DFT results

TbScO3 (Pnma), on the r2SCAN structure / HSE06 (remark: 4f levels left out) / calculated E$_{gap}$: 6.34 eV [expt.: TbScO3 (Pnma): band gap = 5.61 eV (film, ellipsometry)]